First-principles data

[r2SCAN] Sn4AuPd (P2_1/c, #14): Fermi-level DOS including spin-orbit effects = 0.40 per eV per atom
[r2SCAN] ZnCoAs (P4/nmm, #129): volume-normalized absorption cross section of a small nanosphere in water (400–700 nm) = 11 μm²/μm³, volume-normalized absorption cross section of a small nanosphere in water (700–1350 nm) = 8.3 μm²/μm³
[r²SCAN+rVV10] ordered Sr0.2Ca0.8Se (C2/m, #12), absolute temperature 600 K: lattice heat conductivity = 4.2 W m-1 K-1, isotopically pure lattice thermal conductivity = 4.3 W m-1 K-1, κ_lat (grain size 100 nm) = 3.1 W m-1 K-1, thermal diffusivity of the lattice = 2.7 mm²/s, isochoric heat capacity per unit volume = 1.53 MJ/(m³ K), heat-capacity-weighted anharmonic linewidth-to-frequency ratio in percent = 2.2
[r2SCAN] Sc2NiGe3 (Cm): modulus of rigidity = 43.2 GPa, Young's modulus = 114 GPa, lateral contraction ratio ν = 0.32, density = 6.06 g/cm3, K = 104 GPa, universal elastic anisotropy (AU) = 1.4
[r²SCAN+U] RaFe2AmO5 (P4/nmm): volume per atom = 13.9 Å^3/atom
[HSE06 with spin–orbit coupling] LuBiO4 (P2/c), electrons: Seebeck coefficient at 600 K and a carrier concentration of 1e+18 cm⁻³ = -454 uV/K, Seebeck coefficient at 600 K and a carrier concentration of 1e+19 cm⁻³ = -260 uV/K, Seebeck coefficient at 600 K and a carrier concentration of 1e+20 cm⁻³ = -100 uV/K
[HSE06] TiNa2Cl4 (Pbam, #55): optical permittivity ε_opt = 2.74, RI = 1.65, n_max − n_min = 0.059, electronic zero-frequency reflectivity R(0) = 0.061, electronic polarizability = 14.0 Å³ per formula unit
[OFR2] AlTiIr2 (I4/mmm, #139): volume per atom = 14.1 Å^3/atom
[r²SCAN+rVV10] ZnSnSbAs (I212121), at 600 K: lattice heat conductivity = 5.1 W m-1 K-1, isotopically pure lattice thermal conductivity = 5.1 W m-1 K-1, κ_lat (grain size 100 nm) = 2.8 W m-1 K-1, thermal diffusivity of the lattice = 3.5 mm²/s, isochoric heat capacity per unit volume = 1.46 MJ/(m³ K), heat-capacity-weighted anharmonic linewidth-to-frequency ratio in percent = 2.4
[r2SCAN] InZn3Pd2 (P6/mmm, #191): imaginary dielectric function ε2 (interband only) at 3 eV = 9.7, imaginary dielectric function ε2 (interband only) at 5 eV = 8.0
[r²SCAN with spin–orbit coupling] ZrCl (R-3m) (remark: The undoped crystal's own electrons and holes change the coefficient by 10 μV/K or more up to 10²⁰ per cm³ at 300 K, up to 10²⁰ at 600 K and up to 10²¹ at 900 K, and the second set's often at heavier doping and lower temperature too. Those values, of which some even have their sign reversed, hang on the overlap, and on giving electrons and holes the same relaxation time. r2SCAN can close a real gap. HSE06 gives these bands no gap): S (undoped, 300 K) = -38 uV/K, S (undoped, 600 K) = -44 uV/K, S (undoped, 900 K) = -47 uV/K
[r²SCAN+U] AlFeNa2O4 (C222_1, #20), neutral V_O, oxygen chemical potential at its upper limit: ΔEf = 5.70 eV
[r2SCAN] CuLi2F5 (C2/c, #15): formation energy relative to the convex hull = 5 meV per atom, E_coh per atom = 3.87 eV atom⁻¹, density = 3.56 g/cm3
[r2SCAN] AuScSi (P2_1/m, #11): Fermi-level DOS including spin-orbit effects = 0.14 per eV per atom
[r2SCAN] scheelite-type CrSrO4 (remark: without LO-TO splitting): highest-frequency Γ mode without LO–TO splitting = 948 cm⁻¹; vs measured: CrSrO4 (P21/c): highest zone-centre phonon 970 cm⁻¹ (single crystal, Raman spectroscopy)
[r2SCAN] AuAgSb (F-43m, #216): formation energy per atom = -0.01 eV atom⁻¹